DFT results

* CsB6S3 (R-3): PBE E_form -0.22 eV/atom
* Li4AlSbO6 (C2): r2SCAN+U net magnetization 0.00 μ_B/atom
* KNiCrF6 (P4mm, no. 99): r2SCAN+U fit to orders spin-wave bandwidth (total-energy mapping method) 47 meV, θCW (fit to energies of magnetic configurations) -51 K, spin-wave speed c from a spin model fitted to the energies of magnetic orderings 8.3 km s⁻¹, T_N^MF (total-energy mapping) 156 K
* Cs3Hg2Cl7 (Amm2, no. 38): HSE06 volume per atom 33.4 A^3/atom
* BeHgZnTe3 (P3m1): PBE K0 43 GPa
* δ-TiH2 (Fm-3m, no. 225): PET-OMAD-S (machine-learned potential) E_form -0.60 eV/atom; vs experiment: formation enthalpy -144 kJ/mol (cubic, 298 K)
* zinc-blende ZnS, -0.8% uniaxial strain along [111]: PBEsol min. optical phonon freq. at Γ (imag. as negative) 283.3 cm^-1, κl,avg (300 K) 44.29 W/mK, κL perpendicular to c at 300 K 44.72 W/mK, c-axis phonon thermal conductivity κph at T = 300 K 43.44 W/mK, average lattice thermal conductivity of the isotopically pure crystal at 300 K 51.81 W/mK; vs experiment: ZnS (cubic, F-43m): thermal conductivity 27 W/(m K) (single crystal, undoped); unstrained ZnS (F-43m): thermal conductivity 27 W/(m K) (m-ZnS grade), thermal conductivity 27 W/(m K) (300 K)
* hcp Cd: PBEsol (remark: without LO-TO splitting) highest phonon wavenumber at q = 0 (without LO–TO splitting) 104 cm^-1
* Nb4CuGe3 (I4/mcm, no. 140): r2SCAN, from the Fermi surface mean free-carrier plasma frequency ωpl 2.71 eV
* RbIn2Sn2As5 (P-4m2): r2SCAN volume per atom 30.1 A^3/atom
* Ho3In (Pm-3m, no. 221): PBEsol, fully quasi-harmonic PBEsol orientation-averaged coefficient of linear thermal expansion α at 300 K in the full quasiharmonic approximation 13.6 ×10⁻⁶ K⁻¹
* ThPtC6 (P6/mmm, no. 191): r2SCAN+rVV10 net magnetization 0.00 μ_B/atom
* KBaGeP2 (Fmmm, no. 69): r2SCAN mass density 3.35 g/cm3, energy relative to competing phases 13 meV per atom, energy of cohesion 3.47 eV/atom
* TiV2Ni4Pt3 (Cm): r2SCAN mass density 12.50 g/cm3, energy of cohesion 5.45 eV/atom, density of states at the Fermi level 0.63 per eV per atom
* Be2ZrF8 (I-4m2, no. 119), temperature: 300: Boltzmann equation in PET-OMAD (on a structure that the potential relaxed and DFT didn't) average phonon thermal conductivity at 300 K from Boltzmann transport with an ML potential 6.00 W/mK, lattice thermal conductivity (LTC) along the highest-LTC direction, MLFF-based BTE, 300 K 7.50 W/mK, MLIP-BTE phonon thermal conductivity at 300 K, minimised over all directions 5.20 W/mK, max/min LTC anisotropy at 300 K (MLIP-BTE) 1.45, mean phonon thermal conductivity κph at 300 K for isotopically pure material (Boltzmann transport, machine-learned force field) 6.00 W/mK, phonon ⟨Γ/ω⟩ at 300 K (MLIP, BTE) 2.0 %
* rock-salt CaTe: PBEsol VRH shear modulus G 25.64 GPa, Young's modulus E in the Hill approximation 63.57 GPa, elastic stiffness constant C11 94.66 GPa, elastic stiffness constant C12 13.75 GPa, elastic stiffness constant C44 18.73 GPa, maximum phonon frequency at Γ (simulation cell) 171.4 cm^-1
* Y3InC (Pm-3m): HSE06 with spin-orbit coupling Weyl node separation (nodes closest to EF, HSE06) 0.00 Å⁻¹, log₁₀ of the HSE06 free-electron density n (cm⁻³) at 300 K 19.8
* Ba3Ge2SiO9 (C2/c): r2SCAN+rVV10 volume per atom 17.6 A^3/atom
* EuWO2N (P4/mmm): r2SCAN K0 235 GPa
* Cs2Sn2S3 (I2_13, no. 199): r2SCAN+rVV10 net magnetization 0.00 μ_B/atom
* Be2Al2S5 (C2, no. 5): r2SCAN, of the electrons alone refractive index n 2.183, birefringence 0.010
* GaN (P6_3/mmc, no. 194): PBE calculated VBM–CBM gap 1.38 eV; vs experiment: GaN (wurtzite, P63mc): band gap 3.39 eV (298 K)
* Mn3O4 (Cmcm, no. 63), double counting: following, kelvin: 600: PBEsol+DMFT at 600 K DMFT magnetic-ion character of the band-edge states (lesser of the two edge values, 0 if there is no gap or a broad band defines it) 67 %, DMFT average long-lived local moment per Mn atom 4.2 μ_B
* Mg2HfTiO6 (R3): r2SCANh volume per atom 10.7 A^3/atom